{"compound": "Na4CoO4", "space_group": "P-1", "method": "r²SCAN+U and HSE06", "static εr": 6.8}
{"compound": "LiCaMgSiN3", "space_group": "C2/m", "method": "r2SCAN meta-GGA", "static εr": 13.5}
{"compound": "MgY2ZrN4", "space_group": "I-42m, No. 121", "method": "r2SCAN meta-GGA", "static εr": 11.4}
{"compound": "BaCo2F6", "space_group": "P-31m, No. 162", "method": "r²SCAN+U and HSE06", "static εr": 7.4}
{"compound": "MgZn3S4", "space_group": "Pm, No. 6", "method": "r2SCAN meta-GGA", "static εr": 8.0}
{"compound": "ScGa2Cu3O6", "space_group": "C2/m, No. 12", "method": "GGA-PBEsol", "remark": "doubtful: it relaxed to a cell whose proportions differ from the given one's by over 8%", "static εr": 12.4}
{"compound": "Mg2CdZnO4", "space_group": "I-42m, No. 121", "method": "r2SCAN meta-GGA", "static εr": 7.4}
{"compound": "Ta9VO25", "space_group": "I-4, No. 82", "method": "r2SCAN meta-GGA", "static εr": 41.9}
{"compound": "CsScS2", "space_group": "P63/mmc, No. 194", "method": "r2SCAN meta-GGA", "static εr": 13.8}
{"compound": "bromargyrite (silver(I) bromide)", "method": "r²SCAN+D3", "static εr": 11.3, "expt.": "static permittivity 13.1 (rock-salt, at 1 MHz)"}
{"compound": "perovskite barium zirconium sulfide", "method": "r²SCAN and r²SCAN+rVV10", "static εr": 61.5, "expt.": "static permittivity 80 (distorted perovskite (GdFeO3 type), single crystal, impedance spectroscopy)"}
{"compound": "scheelite-type scandium vanadate", "system": "+1.5% (001) biaxial strain, out-of-plane dimension fixed", "method": "r2SCAN meta-GGA", "static εr": 25.1}
{"compound": "RbYbI3", "space_group": "Pnma", "method": "r²SCAN and r²SCAN+rVV10", "static εr": 6.6}
{"compound": "Cs2MgI2Cl2", "space_group": "I4/mmm", "system": "-2.25% uniaxial strain along [100], other dimensions held", "method": "GGA-PBEsol", "static εr": 7.8}
{"compound": "BeCd2Zn2Te5", "space_group": "Imm2", "method": "r2SCAN meta-GGA", "static εr": 10.4}
{"compound": "Rb3Sc2Cl9", "space_group": "R-3c, No. 167", "method": "r²SCAN and r²SCAN+rVV10", "static εr": 7.2}